We ran r²SCAN on GeTi5 (P-62m, hexagonal) and found that its net magnetization is 0.0 Bohr magnetons per atom. When Gd4GaSbS9 (Aea2) is calculated with vdW-DF2 (remark: in its own antiferromagnetic order), the net magnetization is 0.0 Bohr magnetons per atom. When Fe3Ga2Ti (P-3m1, trigonal) is calculated with r²SCAN (remark: the magnetic order is undecided), the net magnetization is 1.0 Bohr magnetons per atom. When GeNi2Sr (R-3m, rhombohedral) is calculated with r²SCAN, the net magnetization is 0.0 Bohr magnetons per atom. When AsCsEuS3 (P21/c, monoclinic) is calculated with r2SCAN+rVV10, the net magnetization is 1.2 Bohr magnetons per atom. We ran r²SCAN on CoGeNiTi (F-43m, cubic) and found that its net magnetization is 0.0 Bohr magnetons per atom. We ran GGA-PBEsol on quaternary Heusler CrFeCoGe (F-43m) (+1.6% biaxial strain in the (001) plane, other dimensions held) and found that its net magnetization is 0.8 Bohr magnetons per atom. In experiments on unstrained CrFeCoGe (F-43m), the saturation moment per atom is 0.75 μB (polycrystal, 5 K, M(H) in a PPMS). We ran r²SCAN on Cr2S8TlV3 (Cm, monoclinic) and found that its net magnetization is 0.3 Bohr magnetons per atom. When La3MoO7 (P212121) is calculated with r2SCAN+U, the net magnetization is 0.0 Bohr magnetons per atom. When CoN2 (P21/c) (on the lattice of IrN2) is calculated with HSE, the net magnetization is 0.4 Bohr magnetons per atom. When Al3CoIr2Zr3 (P-62m, hexagonal) is calculated with r²SCAN, the net magnetization is 0.0 Bohr magnetons per atom. When Cu2O6SnTi (Pmm2, orthorhombic) is calculated with r2SCAN+D3(BJ) (remark: not the ground state), the net magnetization is 0.2 Bohr magnetons per atom. We ran r²SCAN on Mg2Pt3Zr (P4/mmm, tetragonal) and found that its net magnetization is 0.0 Bohr magnetons per atom. When MoNiSi (Pnma, orthorhombic) is calculated with r²SCAN, the net magnetization is 0.0 Bohr magnetons per atom. We ran r²SCAN on In2Nb2Ti (R-3m, rhombohedral) and found that its net magnetization is 0.1 Bohr magnetons per atom. When CuF5Ni (P-1, triclinic) is calculated with r2SCAN+U, the net magnetization is 0.3 Bohr magnetons per atom. We ran r2SCAN+D4 on Po2Te3Zr (Cmcm, orthorhombic) and found that its net magnetization is 0.0 Bohr magnetons per atom. We ran r²SCAN on BaF12Rh2 (P-1, triclinic) and found that its net magnetization is 0.3 Bohr magnetons per atom. We ran r²SCAN on BiLiTe2 (R-3m, rhombohedral) and found that its net magnetization is 0.0 Bohr magnetons per atom. We ran r2SCAN+U+rVV10 on AgBr5MnTl2 (Cmc21, orthorhombic) and found that its net magnetization is 0.0 Bohr magnetons per atom. When CoZn3 (I4/mmm, tetragonal) is calculated with r²SCAN, the net magnetization is 0.3 Bohr magnetons per atom. We ran HSE06+D3 on F48Mo7Te (Im-3m, cubic) and found that its net magnetization is 0.0 Bohr magnetons per atom. When FeNaSe2 (P1, triclinic) is calculated with r2SCAN+rVV10, the net magnetization is 0.0 Bohr magnetons per atom. We ran r2SCAN+rVV10 on CeUH2Br4 (P-6m2) and found that its net magnetization is 0.0 Bohr magnetons per atom.